DFT results

- hcp Ru [P63/mmc], at 9 GPa: DFT (LDA) (remark: without LO-TO splitting) top zone-centre optical mode 286 cm⁻¹
- AuMoO2F4 [P-1]: DFT-r2SCAN theoretical density 5.63 g cm⁻³, signed distance to the hull of all other phases (positive above) 80 meV per atom, cohesive energy Ec 4.20 eV/atom
- BN [P-6m2]: HSE06+D3 net magnetization 0.00 μB per atom
- LuCuO2 [R-3m]: DFT-r2SCAN theoretical density 7.76 g cm⁻³, signed distance to the hull of all other phases (positive above) 31 meV per atom, cohesive energy Ec 6.05 eV/atom
- face-centered tetragonal indium: DFT-PBEsol bulk resistivity at room temperature 7.6 μΩ·cm [experimental value: resistivity = 8.8 μΩ cm (293 K)]
- HfSeS [P3m1], 2D sheet, 1 layer: PET-OMAD-S+D3(BJ) (machine-learned potential) energy of cleavage 0.64 J/m2
- CdNiBr4 [R-3m]: r2SCAN+rVV10 conduction-band effective mass 2.59 m_e
- K2Zn3SiAs4 [C222]: DFT-r2SCAN theoretical density 4.28 g cm⁻³, signed distance to the hull of all other phases (positive above) 30 meV per atom, cohesive energy Ec 2.67 eV/atom
- rubidium lead bromide (RbPbBr3) [Cmcm]: r2SCAN+rVV10 volume per atom 35.4 Å³/atom
- lead telluride (PbTe) [Fm-3m], on the lattice of CaTe: GW (G0W0 from PBE) calculated bandgap energy 0.72 eV [experimental value: unstrained PbTe (Fm-3m): band gap = 0.29 eV (bulk)]
- fluorite-type cobalt disilicide [Fm-3m]: RPBE volume per atom 13.0 Å³/atom [experimental value: volume = 12.87 Å³/atom (diffraction)]
- KInGeTe4 [I222]: r2SCAN+rVV10 volume per atom 36.7 Å³/atom
- NiSi2P3 [Imm2]: DFT-r2SCAN volume per atom 17.1 Å³/atom
- cubic rubidium hexaiodoplatinate: HSE06@PBE calculated direct band gap 1.146 eV [experimental value: optical gap = 1.33 eV (powder)]
- CaIr2Si2 [I4/mmm]: r2SCAN+rVV10 integrated solar absorptance A_sol of an optically flat surface 49 %, principal plasma energy ratio ħω_p,mid/ħω_p,max 0.81, ⟨σ_abs⟩/V over the 400–700 nm band for a small sphere in H₂O 19.7 μm² per μm³
- NaS [P-6m2], temperature: 300: Boltzmann equation in PET-MAD (on a structure that the potential relaxed and DFT didn't) average κL at room temperature (MLIP, BTE) 1.60 W/mK, lattice thermal conductivity along the most conductive direction at room temperature from the Boltzmann transport equation with a machine-learned potential 2.00 W/mK, Boltzmann-transport lattice thermal conductivity κl along the poorest-conducting direction at room temperature from a machine-learned force field 1.00 W/mK, max/min LTC anisotropy at room temperature (MLIP-BTE) 2.00, average lattice thermal conductivity without isotope scattering at room temperature from the Boltzmann transport equation with a machine-learned interatomic potential 1.70 W/mK, average phonon linewidth-to-frequency ratio at room temperature from the Boltzmann transport equation with a machine-learned interatomic potential 4.6 %
- manganese bismuth (MnBi) [P4/nmm]: r2SCAN+rVV10 net magnetization 2.00 μB per atom [experimental value: MnBi (NiAs type, P63/mmc): saturation moment per atom = 1.98 μB (annealed above 200 C)]
- PdS2Br6 [P-1]: DFT-HSE06 calculated direct band gap 2.48 eV
- BaB2S4 [I422]: DFT-r2SCAN theoretical density 3.16 g cm⁻³, signed distance to the hull of all other phases (positive above) 31 meV per atom, cohesive energy Ec 4.87 eV/atom
- RbTl2BSe3 [P21/m]: DFT-HSE06 calculated direct band gap 1.70 eV, calculated band gap with SOC 1.48 eV
- Rh5PtB2 [Pmn21]: DFT-r2SCAN maximum local magnetic moment 0.41 Bohr magnetons, net magnetization 0.25 T, magnitude of the spin polarization at the Fermi level 2 %, min(E_non-FM) − EFM 3 meV per magnetic atom
- RuIr [P-3m1]: optB88-vdW volume per atom 14.3 Å³/atom
- ScAl3N4 [P3m1]: DFT-PBEsol (remark: without LO-TO splitting) top zone-centre optical mode 795 cm⁻¹
- In2ScN3 [P-3m1]: PBEsol on HSE06 bands+SOC direction-averaged μe at room temperature 1101 cm² V⁻¹ s⁻¹, μe,ab (300 K) 1071 cm² V⁻¹ s⁻¹, μe along c at room temperature 1162 cm² V⁻¹ s⁻¹, isotropically averaged hole mobility (T = 300 K) 116.2 cm² V⁻¹ s⁻¹, hole mobility perpendicular to the c axis at room temperature 149.2 cm² V⁻¹ s⁻¹, c-axis hole mobility at room temperature 50.15 cm² V⁻¹ s⁻¹
- B1 lithium chloride, at 2 GPa: DFT-PBEsol lattice parameter a 4.991 Å, theoretical density 2.264 g cm⁻³, average nearest-neighbour interatomic distance 2.496 Å, shortest Li nearest-neighbour distance 2.496 Å, longest Li–X distance (X = first-shell neighbor) 2.496 Å, relative change in volume ΔV/V0 -4.753 % [experimental value: LiCl (rock-salt (B1), Fm-3m) at ambient pressure: a = 5.13 Å (298 K); LiCl (rock-salt, Fm-3m) at ambient pressure: density = 2.07 g/cm³]
- CsOH [P3m1]: DFT-r2SCAN calculated bandgap energy 3.77 eV
- ThBiSb [I4/mmm]: r2SCAN+rVV10 theoretical density 10.11 g cm⁻³, signed distance to the hull of all other phases (positive above) 28 meV per atom, cohesive energy Ec 4.71 eV/atom, electronic density of states at the Fermi level N(EF) 0.30 per eV per atom
- Rb2BiBS4 [P21/m]: DFT-r2SCAN net magnetization 0.00 μB per atom
- IrRhAl2 [P4/mmm]: DFT-PBEsol transverse wave speed cT in a polycrystalline solid 3.077 km/s, Debye temperature (elastic) 432.6 K
- TaSiC2 [R-3m]: PET-MAD-S 1.6 (machine-learned potential) lowest ω_opt(Γ) (< 0 if imaginary) 142.2 cm⁻¹
- scheelite-type YAsO4 [I41/a]: DFT-r2SCAN static εr 12.2
- YCo2 [P63/mmc]: DFT-PBE formation energy per atom -0.17 eV/atom